{"formula": "CdS", "sg": "P6₃mc, hexagonal", "xc": "PBE", "mean atomic volume [Å3/atom]": 26, "experimental value": "CdS (F-43m): volume 24.81 Å³/atom (diffraction)"}
{"formula": "half-Heusler TaCoSb", "xc": "r2SCAN", "mean atomic volume [Å3/atom]": 17}
{"formula": "ScNi", "sg": "Pm-3m", "case": "at 8 GPa", "xc": "r2SCAN+rVV10", "mean atomic volume [Å3/atom]": 15, "experimental value": "ScNi (Pm-3m) at ambient pressure: volume 15.94 Å³/atom (diffraction)"}
{"formula": "RbZn4As3", "sg": "R-3m", "xc": "r2SCAN+rVV10", "mean atomic volume [Å3/atom]": 22, "experimental value": "RbZn4As3 (P4/mmm): volume 22.52 Å³/atom (200 K, diffraction)"}
{"formula": "NiAl2", "sg": "P-3m1", "xc": "PBEsol", "mean atomic volume [Å3/atom]": 13}
{"formula": "Pb₃Sb₂", "sg": "R3̄m, rhombohedral", "xc": "r2SCAN+rVV10", "mean atomic volume [Å3/atom]": 32}
{"formula": "LuYBi₂O₆", "sg": "R3, rhombohedral", "xc": "r2SCAN", "mean atomic volume [Å3/atom]": 16}
{"formula": "ordered Sr₀.₅Ca₀.₅ZrO₃", "sg": "P2₁/m, monoclinic", "xc": "r2SCAN", "mean atomic volume [Å3/atom]": 13}
{"formula": "Na₅HoTe₄", "sg": "I4₁/amd, tetragonal", "xc": "PBE", "mean atomic volume [Å3/atom]": 37}
{"formula": "TlLu₆Sc₅O₁₈", "sg": "Pc, monoclinic", "xc": "HSE06", "mean atomic volume [Å3/atom]": 12}
{"formula": "Mg3Hg2Sn", "sg": "Pmma", "xc": "PBEsol", "mean atomic volume [Å3/atom]": 21}
{"formula": "CsPbLuF₆", "sg": "C2/m, monoclinic", "xc": "PBE", "mean atomic volume [Å3/atom]": 17}
{"formula": "KMnBr2Cl2", "sg": "R-3", "xc": "PBE", "mean atomic volume [Å3/atom]": 33}
{"formula": "beta-Mg₂Si", "xc": "LDA", "mean atomic volume [Å3/atom]": 21, "experimental value": "volume 21.34 Å³/atom (diffraction)"}
{"formula": "TlGeSbTe3", "sg": "P3m1", "xc": "r2SCAN+rVV10", "mean atomic volume [Å3/atom]": 31}
{"formula": "Ba₂InO₂N", "sg": "Cmc2₁, orthorhombic", "xc": "r2SCAN+rVV10", "mean atomic volume [Å3/atom]": 22}
{"formula": "cubic BaF2", "sg": "Fm-3m", "case": "at 7.5 GPa", "xc": "PET-OMAD-S (machine-learned potential)", "mean atomic volume [Å3/atom]": 18, "experimental value": "BaF2 (Fm-3m) at ambient pressure: volume 19.86 Å³/atom (diffraction)"}
{"formula": "CuScS2", "sg": "P3m1", "xc": "r2SCAN+rVV10", "mean atomic volume [Å3/atom]": 18, "experimental value": "volume 18.40 Å³/atom (diffraction)"}
{"formula": "Fe₂O₃", "sg": "P1̄, triclinic", "xc": "r2SCAN+U", "mean atomic volume [Å3/atom]": 11, "experimental value": "Fe2O3 (R-3c): volume 10.06 Å³/atom (diffraction)"}
{"formula": "ordered Hf₀.₂₅Ti₀.₇₅C", "sg": "Pm3̄m, cubic", "xc": "PET-OMAD-S (machine-learned potential)", "mean atomic volume [Å3/atom]": 11}
{"formula": "BaPbLaFeO6", "sg": "P1", "xc": "r2SCAN+U", "mean atomic volume [Å3/atom]": 14}
{"formula": "LiLuGe₂O₆", "sg": "R3, rhombohedral", "xc": "r2SCAN", "mean atomic volume [Å3/atom]": 11}
{"formula": "Ta₂WIr", "sg": "P4/mmm, tetragonal", "xc": "PBEsol", "mean atomic volume [Å3/atom]": 16}
{"formula": "NaLiTmTl5", "sg": "P4/mmm", "xc": "r2SCAN", "mean atomic volume [Å3/atom]": 26}
{"formula": "ZrWC", "sg": "P3m1, trigonal", "xc": "r2SCAN", "mean atomic volume [Å3/atom]": 14}
{"formula": "CaB₆", "sg": "Pm3̄m, cubic", "xc": "PBE", "mean atomic volume [Å3/atom]": 10, "experimental value": "volume 10.21 Å³/atom (diffraction)"}
{"formula": "ordered AgTe₀.₂₅S₁.₇₅", "sg": "R3, rhombohedral", "xc": "PBEsol", "mean atomic volume [Å3/atom]": 20}
{"formula": "TcSb", "sg": "P2₁3, cubic", "xc": "r2SCAN", "mean atomic volume [Å3/atom]": 18}
{"formula": "LaNi₂", "sg": "P6/mmm, hexagonal", "xc": "r2SCAN", "mean atomic volume [Å3/atom]": 19, "experimental value": "LaNi2 (Fd-3m): volume 16.56 Å³/atom (diffraction)"}
{"formula": "Ge4Te3S", "sg": "R3m", "xc": "HSE06", "mean atomic volume [Å3/atom]": 27}
{"formula": "ordered Zr₀.₅Ti₀.₅Te₂", "sg": "P2/m, monoclinic", "xc": "r2SCAN+rVV10", "mean atomic volume [Å3/atom]": 29}
{"formula": "GaB₂N₂P", "sg": "P3m1, trigonal", "xc": "LAK", "mean atomic volume [Å3/atom]": 10}